DFT results

| formula | symmetry | system | experiment | method | remark | result |
|---|---|---|---|---|---|---|
| CaYPd4Sn2 | P-6m2 | - | - | r2SCAN meta-GGA | - | reflectivity (450 nm) 31 %; reflectivity (550 nm) 41 %; reflectivity (633 nm) 61 %; reflectivity (650 nm) 63 % |
| CaCuRhO4 | C2/c | - | - | r2SCAN+U | - | ΔHf -1.60 eV/atom |
| C18H10Cl2O2S2 | P-1 | uniaxial strain ε = -0.75% along [100] | unstrained C18H10Cl2O2S2 (P-1): volume 11.20 Å³/atom (130 K, diffraction) | PET-OMAD-S+D3(BJ) (machine-learned potential) | - | mean atomic volume 10.5 Å³ per atom |
| zincblende CuBr | - | - | band gap 2.94 eV (cubic, 300 K, direct) | r2SCAN+rVV10 | - | calculated minimum direct band gap 0.88 eV |
| SiTe2(110) surface | Ibam | outermost layer Te, subsurface Te and 2 Si, from the bulk band edges | - | r2SCAN+rVV10 | - | CBM depth below vacuum 4.79 eV |
| ZnInGaTeSe3 | P1 | - | - | r2SCAN+rVV10 | - | me* at 26° from a 0.15 mₑ; electron effective mass at 22° from the b axis 0.15 mₑ; electron effective mass along a direction 13° from the reciprocal axis c* 0.24 mₑ |
| WAl | I41/amd | - | - | r2SCAN meta-GGA | - | average DOS within approximately ±0.2 eV of the Fermi level 0.415 states/eV per atom |
| Ta2Rh5Al | Pbam | - | - | r2SCAN meta-GGA | - | ρλ along the worst axis 79.5 ×10⁻¹⁶ Ω m² |
| GaOsO4 | I41md | - | - | r2SCAN meta-GGA | - | mean atomic volume 10.4 Å³ per atom |
| Zr4GeP2 | Cmcm | - | - | r2SCAN meta-GGA | - | reflectivity (450 nm) 44 %; reflectivity (550 nm) 43 %; reflectivity (633 nm) 49 %; reflectivity (650 nm) 50 % |
| Si2ON2 | Cmc21 | nitrogen interstitial (N_i) | - | HSE06 hybrid DFT | - | donor level (+/0) above Ev 0.99 eV; donor level (+/0) below Ec 5.60 eV; acceptor level (0/-) above Ev 3.29 eV; acceptor level (0/-) below Ec 3.30 eV; transition level (-/3-) above Ev 4.47 eV; transition level (-/3-) below Ec 2.12 eV |
| LiCuU2O2Se2 | P-4m2 | - | - | r2SCAN meta-GGA | - | (Vxx − Vyy)/Vzz at the Se site 0.84 |
| Y4Pt3Au | Pmm2 | - | - | r2SCAN meta-GGA | - | stiffness matrix element C44 44.3 GPa; stiffness matrix element C55 24.4 GPa; stiffness matrix element C66 42.9 GPa |
| Ca2Ir3PdAs4 | P-4m2 | - | - | r2SCAN meta-GGA | - | As 4p orbital occupancy per atom 3.7; centre of gravity of the occupied As 4p states with respect to the Fermi energy -4.61 eV |
| Sc3PtN | Pm-3m | - | - | r2SCAN meta-GGA | - | spectral position of the reflectivity minimum 670 nm; reflectance R(λ_dip) 29 % |
| RbBaScSi3O9 | P21/c | barium vacancy (VBa) | - | DD-RSH-CAM | further charges may be stable | acceptor level (0/-) above Ev 1.97 eV; acceptor level (0/-) below Ec 6.75 eV; double acceptor level (-/2-) above Ev 2.93 eV; double acceptor level (-/2-) below Ec 5.78 eV |
| Hf2RhAs | P21/m | - | - | r2SCAN meta-GGA | - | avg. Bader vol. (Hf) 14.3 Å3; avg. Bader vol. (Rh) 22.9 Å3; avg. Bader vol. (As) 22.2 Å3 |
| BaLaCuO4 | I4mm | - | - | HSE06 hybrid DFT | - | max. abs. magnetic moment per Cu atom (within atomic spheres) 0.94 Bohr magnetons; max. abs. magnetic moment per O atom (within atomic spheres) 0.27 Bohr magnetons |
| La6OsI10 | P-1 | - | - | r2SCAN+rVV10 | - | incompressibility 17 GPa |
| AgPtCu2 | P2/c | -1% (001) biaxial strain | - | r2SCAN meta-GGA | - | length of lattice vector a 4.487 Å; lattice parameter b 5.520 Å; lattice parameter c 4.805 Å; mass density 12.77 g/cm3; mean nearest-neighbor separation 2.619 Å; minimum first-shell coordination distance d_min of Pt 2.605 Å |
| Y3ScCu4 | P4/mmm | neutral Cu vacancy, site 2h at 0.5 0.5 0.13, Cu-rich | - | r2SCAN meta-GGA | - | formation energy before relaxation 1.03 eV; net magnetic moment change Δμ 0.0 Bohr magnetons |
| YPt2Cu3 | P6/mmm | - | - | r2SCAN meta-GGA | - | reflectivity (450 nm) 51 %; reflectivity (550 nm) 59 %; reflectivity (633 nm) 61 %; reflectivity (650 nm) 61 % |
| Y3IrPdAgIn3 | P-6 | - | - | r2SCAN meta-GGA | - | electric field gradient Vzz at Y 5.57 ×10²¹ V/m²; (Vxx − Vyy)/Vzz at the Y site 0.44; electric field gradient Vzz at Pd 15.7 ×10²¹ V/m²; (Vxx − Vyy)/Vzz at the Pd site 0.00; Pd quadrupolar coupling magnitude 251 MHz; Pd NQR frequency ν_NQR (highest line) 75.4 MHz |
| ZrTiMo | P3m1 | - | - | HSE06 hybrid DFT | - | incompressibility 143 GPa |
| Li2Mg2(SO4)3 | Pbcn | interstitial hydrogen (H_i), in the growth regime where the defect forms most readily | - | r2SCAN with HSE06 band edges | - | energy of formation for net charge +1 with the electron chemical potential at the VBM -1.96 eV; energy of formation for net charge 0 with the electron chemical potential at the VBM 3.12 eV; energy of formation for net charge -1 with the electron chemical potential at the VBM 6.43 eV |
| Cu4Au3Zn2 | P-1 | - | - | r2SCAN meta-GGA | - | stiffness matrix element C11 204 GPa; stiffness matrix element C12 134 GPa; stiffness matrix element C13 103 GPa; stiffness matrix element C22 196 GPa; stiffness matrix element C23 120 GPa; stiffness matrix element C33 213 GPa |
| SrZnNpO5 | C2/c | - | - | r2SCAN meta-GGA | - | ΔE_hull 53 meV per atom; E_coh per atom 5.54 eV/atom; mass density 6.40 g/cm3; SOC-corrected formation energy -2.850 eV/atom |
| Ba3AgGa4 | Pmmn | - | - | r2SCAN meta-GGA | - | interband contribution to ε2 at 3 eV 12; interband contribution to ε2 at 5 eV 5.1 |
| Ti2MoAu | P4/mmm | - | - | MACE-MPA-0 (machine-learned potential) | - | mean atomic volume 16.4 Å³ per atom |
| CsAcNb2O7 | P4/mmm | - | - | r2SCAN meta-GGA | - | Cs 5p orbital occupancy per atom 6.0; occupied Cs 5p band centre relative to the VBM -6.58 eV; Ac 6d orbital occupancy per atom 1.0; occupied Ac 6d band centre relative to the VBM -2.65 eV; Ac 5f orbital occupancy per atom 0.4; occupied Ac 5f band centre relative to the VBM -2.16 eV |
| Sr2AsBr | R-3m | +1.2% biaxial strain in the (0001) plane | - | DFT (PBEsol) | - | softest optical mode frequency at q = 0 (negative if unstable) 64.83 cm-1; mean electronic dielectric constant ε∞ 6.024; static refractive index n(0) averaged over directions 2.454 |
| Sc6TeSe5 | C2/m | - | - | r2SCAN meta-GGA | - | real permittivity ε′ at 633 nm -3.8; ε2 at 633 nm 4.0 |